Simulation summary

Formula	Symmetry	Case	Functional	Remark	Total (electronic + ionic) dielectric constant	measured
Cs2 Li2 O4 Pt1	C2/m	-	DFT-r2SCAN	doubtful	13.3	-
ordered CsNaSe₀.₅Te₀.₅	P4mm	-	DFT-r2SCAN	-	8.3	-
Cu2 S4 Si1 Sr1	I-42m	(001)-plane biaxial strain: +1.2%	DFT-r2SCAN	-	10.4	-
Lu₂O₃ (lutetia)	C2/m	-	DFT-r2SCAN	-	30.5	Lu2O3 (cubic, Ia-3): static permittivity = 12.5 (bulk value)
Ag3 Te3 Y1	R-3	-	r2SCAN and r2SCAN+rVV10	-	17.0	-
Cu1 F7 Sb1	Imma	-	r2SCAN and HSE06	-	4.2	-
Ag1 Hf1 Li2 Na1 S4	P-42m	-	DFT-PBEsol	-	6.3	-
AgZnRhF6	P-31c	-	DFT-r2SCAN	-	6.1	-
K2 N2 Si1	I4/mmm	-	DFT-r2SCAN	doubtful	6.4	-
Sr₂NiMoO₆ (strontium nickel molybdate)	I4/m	-	PBEsol+U	-	22.6	-
Ba2 Mn1 Nb1 O6	I4/mmm	-	r2SCAN+U and HSE06	-	34.1	-
MnSiO₃ (manganese metasilicate)	C2/c	-	r2SCAN+U and HSE06	-	8.4	MnSiO3 (rhodonite, P-1): static permittivity = 7.1
BaSb2S4	P21/c	-	r2SCAN and r2SCAN+rVV10	-	29.6	-
Ca2 F3 H3 O3 Zn1	Cm	-	DFT-r2SCAN	-	7.3	-
Ba1 Ga2 O8 Si2	C2/c	-	r2SCAN+D4	-	7.9	Ba1 Ga2 O8 Si2 (phase not stated): static permittivity = 7.6 (ceramic, at microwave frequency)
Cu2InAlSe4	I-4	-	DFT-r2SCAN	-	11.0	-
chalcopyrite CuBTe₂	-	-	HSE06+D3	-	9.8	-
low cordierite Mg₂Al₄Si₅O₁₈	-	-	DFT-r2SCAN	-	4.7	static permittivity = 4.5 (cordierite, ceramic, approximate, microwave frequency)
Cd3 S2 Se1	Cmc2₁	-	DFT-r2SCAN	-	9.3	-
maricite sodium nickel phosphate	-	-	r2SCAN+U and HSE06	-	12.7	-
Bi1 Lu1 O3	R-3	pressurized to 6 GPa	DFT-PBEsol	-	24.3	-
ordered Sr₀.₅Ba₀.₅TiN₂	P4mm	-	DFT-PBEsol	doubtful	34.6	-
Al5 Ga1 In1 N7	R3m	-	DFT-PBEsol	-	9.5	-
ordered InPSTe₂.₅Se₀.₅	P1	[010] axis strained by +1%, remaining dimensions unchanged	DFT-PBEsol	doubtful	19.4	-
BaZnGeSe4	Ama2	-	r2SCAN and r2SCAN+rVV10	-	9.1	-
ordered Mg₀.₇₅Cd₀.₂₅S	P-43m	-	DFT (LDA)	-	7.1	-
Ba6 S2 Se3 Te1	C2/m	(001) in-plane biaxial strain of -3%, no out-of-plane cell relaxation	DFT-PBEsol	-	13.9	-
Ba1 Ge2 P2	P4₂mc	-	DFT-r2SCAN	-	18.4	-
Bi₂Mo₃O₁₂ (dibismuth trimolybdenum dodecaoxide)	P2₁/c	-	DFT-r2SCAN	-	25.3	static permittivity = 19 (ceramic, at microwave frequency)
BN (boron nitride)	P-6m2	-	DFT-r2SCAN	-	5.0	BN (hexagonal, P63/mmc): static permittivity = 4 (ceramic, hot isostatically pressed, porosity up to 2%)
Cs2ThCl4I2	C2/m	-	DFT-PBEsol	-	8.0	-
powellite (calcium molybdate)	-	[001] axis strained uniaxially by +2%	DFT-PBEsol	-	11.9	unstrained CaMoO4 (scheelite, tetragonal, I41/a): static permittivity = 10.79 (ceramic, microwave dielectric measurement)